First-principles data

2H-cadmium diiodide | DFT-HSE06 | theoretical lowest direct bandgap: 3.65 eV [observed: CdI2 (P63mc): smallest direct gap = 3.8 eV (at an unstated temperature, by optical reflectivity, on a single crystal)]